First-principles data

Within r2SCAN, Cd2Si2As3P (C2) is found to have a shear modulus G of 36 GPa and a Young's modulus of 94 GPa.

Within r2SCAN+rVV10 with HSE06 band edges, V_{As} in K2AgAs3Se6 (P21/c) (Wyckoff 4e, fractional coordinates (0.39, 0.17, 0.51), defect formation energy minimized over allowed chemical potentials) (remark: further charges may be stable) is found to have a formation energy ΔEf with the Fermi level at the center of the bandgap of 0.74 eV.

Within r2SCAN+rVV10, Ca2BiAt (R-3m) is found to have a me* of 0.20 m_0.

Within r2SCAN+rVV10, CaYNi2 (R3m) is found to have a zz component of the Ca electric-field-gradient tensor in its principal axis system of -1.68 ×10²¹ V/m², a quadrupole asymmetry parameter for calcium of 0.00, a modulus of the calcium nuclear quadrupole coupling e²Qq/h of 1.66 MHz, a highest NQR transition frequency for Ca of 0.355 MHz, a zz component of the Y electric-field-gradient tensor in its principal axis system of -0.05 ×10²¹ V/m² and a quadrupole asymmetry parameter for yttrium of 0.00.

RbAgSiF6 (P312) was studied in PET-MAD-S 1.6 (machine-learned potential), where its V/N equals 17.2 Å³ per atom.

CH2N6O2 (P-1) was studied in r2SCAN+rVV10 shifted to the HSE06 gap, where its direct-transition absorption onset at α = 1 × 10⁴ cm⁻¹ equals 4.71 eV, its calculated onset energy in excess of the band gap Eg equals 0.06 eV, its direct-transition absorption onset at α = 10 × 10⁴ cm⁻¹ equals 4.93 eV, its direct absorption coefficient at 589 nm equals 0.00 per μm and its ideal solar cell efficiency for a 0.5 μm thick absorber with direct absorption only equals 0.0 %.

Rb2AgAsS4 (P-1) was studied in r2SCAN+rVV10, where its energy above the convex hull equals 0.0 meV/atom, its cohesive energy equals 3.29 eV per atom and its density equals 3.65 g/cm^3.

Within PBEsol, AlGa5N6 (R3) is found to have a bulk modulus B0 of 191 GPa.

MgHfIrAl (F-43m) (at 300 K) was studied in r2SCAN, where its ω at 50% κph accumulation equals 65 cm^-1 and its ω at 90% κph accumulation equals 115 cm^-1.

Ga2B3N5 (Cm) (ε_biax = +1.5% in the (010) plane) was studied in GW (G0W0@r2SCAN), where its calculated min. direct gap equals 5.003 eV.

Within r2SCAN, the (111) surface plane of A15 V3Co (half a layer of Co termination above 3 V) is found to have a workfunction of 3.89 eV.

Within r2SCAN, Mn5Si3 (I4mm) (remark: metallic, and in good metals electrons carry most of the heat) is found to have a B/G of 1.39, a longitudinal elastic wave velocity (vl) of 6.15 km s⁻¹, a shear-wave speed cs of 3.73 km s⁻¹, a mean acoustic wave velocity of 4.12 km s⁻¹, a Debye temperature (ΘD) of 536 K and a minimal lattice thermal conductivity (k_min) of 1.4 W/(m·K).

Na2CuSi4O10 (P-1) was studied in r2SCAN+U, where its V/N equals 12.6 Å³ per atom. Experiment gives it a volume of 12.58 Å³/atom (diffraction).

N_{O} in tetragonal Er2Ge2O7 (8b position, fractional coordinates 0.06, 0.66, 0.18) was studied in r2SCAN with HSE06 band edges, where its ZPL (e⁻ capture at q = 0) equals 3.25 eV, its Franck-Condon shift dFC for capture of an electron by a center of charge 0 equals 1.29 eV, its ⟨ħω⟩ (e⁻ capture, initial q = 0) equals 53 meV, its Huang–Rhys factor S (lower bound, electron capture, q = 0) equals 24.2 and its PL peak position for radiative electron capture by the 0 charge state equals 1.96 eV.

Within r2SCAN + spin-orbit coupling, Y2FeCo2 (Immm) is found to have a mL(Co) with spins along the c direction of 0.067 μB and a Co orbital magnetic moment (spin quantization axis along b) of 0.061 μB.

Within r2SCAN, ScZr3Fe (Pnma) is found to have a total magnetic moment per atom of 0.00 μB/atom.

Ru3AsP (P3m1) (periodic 1/1 multilayer) was studied in LDA, where its mean density of states in a window of roughly ±0.4 eV centred on EF equals 0.643 states/eV per atom.

Within r2SCAN + spin-orbit coupling, C16H18ClNO (P-1) is found to have a magnitude of the valence-band spin splitting of 0.00 meV, a valence-band spin-splitting strength αv of 0.00 eV Å, a magnitude of the conduction-band spin splitting of 0.00 meV and a CB spin-splitting coefficient α of 0.00 eV Å.

Ca2Pd6Ge (R-3m) was studied in r2SCAN, where its bulk modulus B0 equals 116 GPa.

Within r2SCAN + spin-orbit coupling, Hg2CdSeS2 (Cmc21) (remark: The undoped crystal's own electrons and holes change the coefficient by 10 μV/K or more up to 10¹⁹ per cm³ at 600 K and up to 10²⁰ at 900 K, and the second set's often at heavier doping and lower temperature too. Those values, of which some even have their sign reversed, hang on the gap, and on giving electrons and holes the same relaxation time. r2SCAN usually makes a gap too narrow. HSE06 gives these bands a gap of 0.79 eV) is found to have a thermoelectric power of the undoped crystal parallel to the c axis at 300 K of -412 μV/K, a thermoelectric power of the undoped crystal parallel to the c axis at 600 K of -202 μV/K and a thermoelectric power of the undoped crystal parallel to the c axis at 900 K of -143 μV/K.

Within r2SCAN+rVV10, Sc6Bi5Te (C2/m) is found to have a shear modulus G of 39.4 GPa, a Young's modulus of 98.7 GPa, a Poisson ratio (ν) of 0.25, a density of 7.53 g/cm^3, a bulk modulus of 66.6 GPa and a universal anisotropy of 0.96.

CoSnAs (Pmn21) was studied in r2SCAN, where its worst-axis resistivity scaling figure of merit ρ0 × λ equals 18.3 ×10⁻¹⁶ Ω m².

Within r2SCAN+rVV10, RbCuHfTe3 (P21/m) is found to have an average Bader volume of Rb of 28.7 Å^3, an average Bader volume of Cu of 15.3 Å^3, an average Bader volume of Hf of 14.9 Å^3 and an average Bader volume of Te of 41.7 Å^3.

Cs3CoCl5 (I4/mcm) was studied in r2SCAN+U+rVV10, where its energy above the convex hull equals 0.0 meV/atom and its density equals 3.54 g/cm^3.

Within r2SCAN, Sr2Cu2Zn3 (C2/m) is found to have a spectral extent of optical hyperbolicity of 0.00 eV and an interband ε2 averaged over 800–2500 nm of 35.

Within r2SCAN+rVV10 with HSE06 band edges, Au_{i} in SrAu2S2 (I41/amd) is found to have a ZPL for capture of a valence-band hole (initial charge state 0) of 1.66 eV, a Franck–Condon shift for hole capture at charge 0 of 0.14 eV, a peak photon energy emitted if hole capture by the 0 charge state is radiative of 1.52 eV and an emission FWHM at 300 K for hole capture in charge state 0 of 0.20 eV.

Within r2SCAN, Ir2MoAl (P4/mmm) is found to have a heat of formation of -0.68 eV per atom.

Within r2SCAN, BaV2SiO8 (P-3) is found to have a calculated bandgap of 3.67 eV.

Within r2SCAN, LaNiO3 (R-3c) (+1.2% uniaxial strain along [1-100]) is found to have an a of 5.461 Å, a length of lattice vector c of 13.09 Å, a density of 7.318 g/cm^3, an average nearest-neighbor distance of 2.033 Å, a distance from nickel to the closest atom in its first coordination shell of 1.917 Å and a maximum first-shell Ni–neighbour separation r_max of 1.941 Å. When unstrained LaNiO3 (R-3c) is measured, a = 5.452, c = 13.157 Å (295 K, X-ray powder diffraction). When unstrained LaNiO3 (rhombohedral, R-3c) is measured, the density is 7.219 g/cm³.

Within r2SCAN with HSE06 band edges, Mg on Li's site in Li4InAsO6 (C2) (site 2b at 0 0.82 0.5) is found to have a number of unpaired electrons per defect of charge +1 of 0.00, a number of unpaired electrons per defect of charge 0 of 1 and a number of unpaired electrons per defect of charge -1 of 0.00.

Within r2SCAN, the 99Ru Mössbauer spectrum of La2RuRh3Si4 (P-4m2) is found to have a Ru Mössbauer isomer shift with respect to ruthenium metal of -0.30 mm/s, a Ru quadrupole coupling constant of 0.07 mm/s, a zz component of the Ru electric-field-gradient tensor in its principal axis system of 0.92 ×10²¹ V/m² and a quadrupole asymmetry parameter for ruthenium of 0.00.

C10H10FeN12O2 (P21/c) was studied in r2SCAN+rVV10, where its heat of formation equals -0.07 eV per atom.